Calculated properties

Within r2SCAN linear response, Monte Carlo, tetragonal Cu2FeS2Cl (I-4m2, No. 119) (transition: Néel) is found to have a Néel temperature from linear-response theory of 435 K.
antiperovskite Sc3InN (Pm-3m, No. 221) was studied in rev-vdW-DF2, where its theoretical E_gap equals 0.00 eV.
tetragonal InSn3 (I4/mmm, No. 139) was studied in DFT-PBEsol, where its formation energy equals -0.01 eV atom⁻¹.
calcium oxide (CaO) (+3% uniaxial strain along [001]) was studied in DFT-PBEsol, where its cell volume per atom equals 13.8 Å^3/atom. Experiment gives unstrained CaO (Fm-3m) a volume of 13.92 Å³/atom (298 K, diffraction).
orthorhombic Au2PbP2 (Cmcm, No. 63) (+1.5% biaxial strain in the (001) plane) was studied in vdW-DF-cx, where its cell volume per atom equals 21.5 Å^3/atom. In the lab, unstrained Au2PbP2 (Cmcm) shows a volume of 20.64 Å³/atom (diffraction).
Within DFT-r2SCAN, tetragonal CsLaNb2O7 (P4/mmm, No. 123) (+1% uniaxial strain along [100]) is found to have a m_h* (harmonic average over directions) of 1.592 m0.
Within r2SCAN+D4, orthorhombic C3H3S2Br (Fmm2, No. 42) is found to have a D_calc of 1.97 g/cm³ and an E_compound − E_competing phases of 154 meV atom⁻¹.
tetragonal vanadyl phosphate (VO(PO4)) (P4/n, No. 85) was studied in DD-r2SCANH, where its difference between the lowest direct and fundamental band gaps (E_dir − E_g) in DD-r2SCANH equals 0.07 eV.
hexagonal Al10SiO17 (P63mc, No. 186) was studied in DFT-HSE06, where its ε_s equals 6.8.
Within r2SCAN+D4, orthorhombic molybdenum trioxide (MoO3) (C2221, No. 20) is found to have a theoretical E_gap of 0.84 eV. When MoO3 (orthorhombic alpha-MoO3, Pnma) is measured, the band gap is 3.2 eV.
Within DFT-r2SCAN, tetragonal Sc2UHfN4 (I4/mmm, No. 139) is found to have a bulk modulus K of 218 GPa.
Within PET-OMAD-S (machine-learned potential), alpha-GeTe (R3m) (remark: without LO-TO splitting) is found to have an ω_max(Γ) of 109 cm^-1. In the lab, it shows a highest zone-centre phonon of 122 cm⁻¹ (rhombohedral, A1 mode, Raman).
hexagonal W3Ni3Si2P (P-62m, No. 189) was studied in DFT-r2SCAN, where its formation energy equals -0.36 eV atom⁻¹.
orthorhombic Li5Mg3 (Cmmm, No. 65) was studied in LAK (remark: doubtful: the cell and its end members may not have kept one structure), where its mixing energy relative to Mg and Li in the P63/mmc structure equals -27.03 meV atom⁻¹.
Within DFT-r2SCAN, Pd3HgPbSe2 (R-3m) is found to have a D_calc of 9.93 g/cm³, an E_compound − E_competing phases of 1 meV atom⁻¹, an atomisation energy per atom of 3.34 eV atom⁻¹ and a density of states at the Fermi energy of 0.38 per eV per atom.
zinc selenide (ZnSe) (+1% biaxial strain in the (111) plane) was studied in DFT-PBEsol (remark: without LO-TO splitting), where its ω_max(Γ) equals 209 cm^-1. Experiment gives unstrained ZnSe (zincblende, F-43m) a highest zone-centre phonon of 207 cm⁻¹ (Raman scattering).
CdCl2-type cadmium bromide was studied in PBE+D3(BJ), where its lowest ω_opt(Γ) (< 0 if imaginary) equals 75.83 cm^-1, its κ_l,avg (300 K) equals 1.598 W m-1 K-1, its 300 K lattice thermal conductivity (LTC) transverse to the c axis equals 2.075 W m-1 K-1, its lattice thermal conductivity in the c direction at 300 K equals 0.643 W m-1 K-1 and its mean κ_lat of the monoisotopic crystal at T = 300 K equals 1.603 W m-1 K-1.
Within DFT-r2SCAN, γ-sodium molybdate is found to have a cell volume per atom of 14.9 Å^3/atom. Experimentally, Na2MoO4 (Fd-3m) has a volume of 13.50 Å³/atom (298 K, diffraction).
gray selenium was studied in r2SCAN+D3(BJ), where its cell volume per atom equals 27.0 Å^3/atom. Experimentally, it has a volume of 27.26 Å³/atom (diffraction).
Within DFT-r2SCAN, alpha-tin (Fd-3m, No. 227) (+1.5% biaxial strain in the (001) plane) is found to have a D_calc of 5.480 g/cm³, a nearest-neighbor distance averaged over all atoms of 2.859 Å, a minimum first-shell distance around Sn of 2.859 Å, a longest Sn bond length in the first coordination shell of 2.859 Å and a strain along the (001) plane normal of -1.422 %. As measured, unstrained Sn (grey, diamond, Fd-3m) has a density of 5.75 g/cm³ (298 K).
Within HSE06@PBE, monoclinic Mg3CdHg2Te6 (Pm, No. 6) is found to have a theoretical direct band gap of 1.101 eV.
Within r2SCAN+rVV10, W2Be10C7 (R-3m) is found to have a cell volume per atom of 7.4 Å^3/atom.
Within EAM (force field), γ-titanium aluminide (-1.6% uniaxial strain along [110]) is found to have a cell volume per atom of 16.7 Å^3/atom.
rhombohedral indium (In) (R-3m, No. 166) was studied in DFT (LDA) (remark: doubtful), where its N(E) within ~0.4 eV of E_F equals 0.430 states/eV per atom.